formula	space group	case	theory	remark	result	measured
rhombohedral indium monoselenide (0001) on a cubic indium phosphide (111)B substrate	-	-	r²SCAN+rVV10 with HSE06 band edges	-	valence offset (film less substrate) 0.462 eV; conduction offset (film less substrate) 0.204 eV	-
ZnO	-	Li substituting for Zn complexed with In substituting for Zn	DFT-r2SCAN	Li_Zn probably holds its hole too weakly here	binding energy (positive if they attract) (In_Zn(+1) + Li_Zn(-1) → In_Zn–Li_Zn(0)) 0.53 eV	-
Ba$_2$PtZrO$_6$	Fm$\bar{3}$m, No. 225	Zr vacancy, in the growth regime where the defect forms most readily	r²SCAN with HSE06 band edges	further charges may be stable	formation energy with Fermi level at valence band top (charge -3) 6.98 eV; formation energy with Fermi level at valence band top (charge -4) 8.18 eV	-
Na2LiTlCl6	R3	-	r²SCAN+rVV10	-	energy above hull 9 meV/atom; cohesive energy 3.06 eV/atom; density 3.16 g/cm³; formation energy with spin-orbit coupling -1.642 eV/atom	-
Sr$_8$Cu$_3$In$_4$N$_5$	Immm, No. 71	-	DFT-r2SCAN	-	shear modulus 29 GPa; Young's modulus 74 GPa	-
Nd2W2O7(TeO3)2	P-1	-	DFT-r2SCAN	-	volume 14.0 Å³ per atom	volume 13.75 Å³/atom (293 K, diffraction)
ordered Y$_2$Te$_{0.5}$Se$_{2.5}$	C2/m, No. 12	-	r²SCAN+rVV10	-	bulk over shear modulus 1.75; longitudinal sound speed 3.89 km/s; transverse sound speed 2.22 km/s; mean sound speed 2.46 km/s; Debye temperature 236 K; minimum lattice thermal conductivity 0.48 W/(m K)	-
Zn$_2$Cd$_6$S$_7$Se	P3m1, No. 156	-	DFT-HSE06	-	theoretical band gap 1.74 eV	-
LaTa$_7$O$_{19}$	P$\bar{6}$c2, No. 188	-	DFT-r2SCAN	-	strongest Raman line 95 cm-1; strongest Raman line percent of area 18; strongest Raman line efficiency 230 ×10⁻⁹ per cm per sr; total Raman efficiency 1300 ×10⁻⁹ per cm per sr; mean electronic permittivity 5.12	-
YPdSi$_3$	I4mm, No. 107	-	DFT-r2SCAN	-	states at the Fermi level per eV per atom of its element (Y 4d) 0.32; states at the Fermi level per eV per atom of its element (Pd 4d) 0.13; states at the Fermi level per eV per atom of its element (Si 3p) 0.23	-
V3Se	I-42m	on the lattice of V3S	r²SCAN+D3(BJ)-ATM	-	density of states within about 0.4 eV of the Fermi level 0.771 states/eV per atom	-
LuGaO$_3$	P6$_3$cm, No. 185	for T = 300 K	DFT-r2SCAN	-	lattice thermal conductivity 15 W/(m K); isotopically pure lattice thermal conductivity 15 W/(m K); lattice thermal conductivity in 100 nm grains 6.7 W/(m K); lattice thermal diffusivity 5.6 mm²/s; isochoric heat capacity 2.73 MJ/(m³ K); heat capacity weighted anharmonic linewidth percent of frequency 1.9	-